Calculated properties

When amorphous 62.3HfO2-22.7Y2O3-7.1Al2O3-7.8TiO2 (mol%) is calculated with r2SCAN+rVV10 (remark: a learned potential made the glass; this method failed its lab check; its conductivities tend to be low), the Allen-Feldman thermal conductivity at 300 K is 0.844 W/(m K) and the thermal diffusivity at 300 K is 0.340 mm²/s.

When Cs2NaAlH6 (R-3m) is calculated with r²SCAN, the hole mass (in the ab plane) is 2.0 m_e and the hole mass (along c) is 1.7 m_e.

We ran r²SCAN on BaCaB12 (Fm-3m) (remark: metallic, and in good metals electrons carry most of the heat) and found that its bulk over shear modulus is 1.28, its longitudinal sound speed is 9.55 km/s, its transverse sound speed is 5.91 km/s, its mean sound speed is 6.52 km/s, its Debye temperature is 882 K and its minimum lattice thermal conductivity is 2.5 W/(m K).

We ran r²SCAN on Ca2Pd2Au3 (C2/m) and found that its energy of formation is -0.69 eV per atom.

We ran r2SCAN+rVV10 on La3Au3Sb4 (I-43d) and found that its field gradient Vzz (La) is 4.41 ×10²¹ V/m², its field gradient's asymmetry (La) is 0.00, its quadrupole coupling size (La) is 22.0 MHz, its highest NQR line (La) is 4.71 MHz, its field gradient Vzz (Sb) is -25.2 ×10²¹ V/m² and its field gradient's asymmetry (Sb) is 0.00.

We ran Boltzmann equation in r2SCAN on Ba3Mn2O8 (R-3m) and found that its share of the lattice thermal conductivity that is tunnelling between modes at 300 K by the Boltzmann equation in r2SCAN is 25.61 % and its mean width of the phonons, as a share of their frequency, at 300 K by the Boltzmann equation in r2SCAN is 6.51 %.

We ran r²SCAN on Ca3IrAg (Fmmm) and found that its energy of formation is -0.31 eV per atom.

When ZnAl4As4S (R3m) is calculated with LDA, the hole mass (harmonic mean over directions) is 0.286 m_e.

We ran WC on a neutral Si vacancy in a sheet of AlPSiS (48-atom cell) (remark: doubtful) and found that its ionization potential is 5.51 eV.

We ran r2SCAN with spin–orbit coupling on valence-band holes in AgBSe2 (I-42d) and found that its Seebeck coefficient at 900 K (doping 1e+18 per cm³) is 788 μV/K, its Seebeck coefficient at 900 K (doping 1e+19 per cm³) is 590 μV/K, its Seebeck coefficient at 900 K (doping 1e+20 per cm³) is 393 μV/K and its Seebeck coefficient at 900 K (doping 1e+21 per cm³) is 205 μV/K.

We ran optB88-vdW on Nb3Rh (Pm-3n) (+1% [110] uniaxial strain) and found that its volume is 17.2 Å³ per atom. Experiment gives unstrained Nb3Rh (Pm-3n) a volume of 16.73 Å³/atom (diffraction).

We ran r²SCAN on ZrRhGe (P-62m) and found that its interband ε2 (3 eV) is 18 and its interband ε2 (5 eV) is 9.7.

When Mn3VO6 (Cmc21) is calculated with r2SCAN+U shifted to the HSE06 gap, the refractive index at long wavelengths is 2.17, the electronic permittivity is 4.72, the refractive index at 589 nm is 2.27, the birefringence at long wavelengths is 0.123, the birefringence at 589 nm is 0.139 and the Abbe number is 15.

We ran PBEsol on the (100) surface of V5Mo7 (C2/m) (6.5 Å thin film) and found that its surface energy is 3.20 J/m².

When an atomically thin sheet of InGa3Se4 is calculated with LDA (remark: doubtful), the electron affinity is 4.28 eV.

We ran r2SCAN+U on Mg2MnF6 (P-31m) and found that its bulk modulus is 95 GPa.

We ran HSE06 on Zr3ZnIn2 (P4/mmm) and found that its volume is 20.7 Å³ per atom.

When Ba2MnNbS6 (Fm-3m) is calculated with r²SCAN, the volume is 22.9 Å³ per atom.

When a neutral vacant O site (Va_O) in MnSiO3 (C2/c) is calculated with r²SCAN, the change of the net moment by a vacancy is 0.00 μB.

When MnCoAl2 (P4/mmm) is calculated with r2SCAN with spin–orbit coupling, the spin magnetisation is 0.47 T.

When Na2LiRhH6 (P-3m1) is calculated with LDA, the static permittivity is 6.8.

When TiNbCo2 (P4/mmm) is calculated with r²SCAN, the unscreened plasma energy of free electrons is 4.25 eV, the least unscreened plasma energy over polarisations is 4.03 eV, the lowest plasmon is 16.25 eV, the sunlight absorbed by an opaque piece is 46 %, the daylight through a 10 nm film is 21 % and the width of hyperbolic range is 0.00 eV.

When Rb4Sr28Sn11Bi28 (P23) is calculated with HSE06, the calculated band gap is 0.75 eV.

When the (110) surface of Ti3Se4 (C2/m) (16.6 Å film) is calculated with HISS (remark: doubtful: it includes the strain energy of another functional's geometry), the surface energy is 0.59 J/m².